According to DFT-r2SCAN, orthorhombic perovskite NdScO$_{3}$ (remark: without LO-TO splitting) has a highest Γ-point phonon frequency of 669 cm^-1. As measured, it has a highest zone-centre phonon of 667 cm⁻¹ (295 K, polarized Raman).